Calculated properties

Task: estimate the revTPSS result for Ta3Pd in Cmmm.
Answer: volume 16.8 Å³/atom

Task: estimate the MACE-MPA-0 (machine-learned potential) result for Ti4CdAg in P4/mmm.
Answer: volume 17.8 Å³/atom

Task: estimate the r2SCAN+rVV10 result for KCaAcBr6 in P-31c.
Answer: volume 38.0 Å³/atom

Task: estimate the DFT (r2SCAN) result for Ca3Pd2Bi3 in Cmcm.
Answer: volume 26.4 Å³/atom

Task: estimate the mBEEF result for L10 NiPd in P4/mmm (remark: doubtful).
Answer: volume 13.0 Å³/atom

Task: estimate the rVV10 result for VPt3Se4Te4 in P3m1 (spins ferromagnetic).
Answer: volume 24.3 Å³/atom

Task: estimate the r2SCAN+rVV10 result for Zn2TeSe in P3m1.
Answer: volume 25.3 Å³/atom

Q: What does DFT (r2SCAN) give for CoNi2P in Pnma?
A: The volume is 11.0 Å³/atom.

In experiments on LiMgPtSn (F-43m), the volume is 16.36 Å³/atom (diffraction).
Q: What does DFT (PBEsol) give for LiMgPtSn in F-43m?
A: The volume is 16.5 Å³/atom.

Task: estimate the r2SCAN+D3(BJ) result for ZrNbSn2Te7Se in Pm.
Answer: volume 31.0 Å³/atom

Task: estimate the DFT (r2SCAN) result for Ti3Pd2Al2 in R-3m.
Answer: volume 15.8 Å³/atom

Q: What does MACE-MPA-0 (machine-learned potential) give for RbSeO2F in P21/m ((001)-plane biaxial strain: -1.6%)?
A: The volume is 22.1 Å³/atom.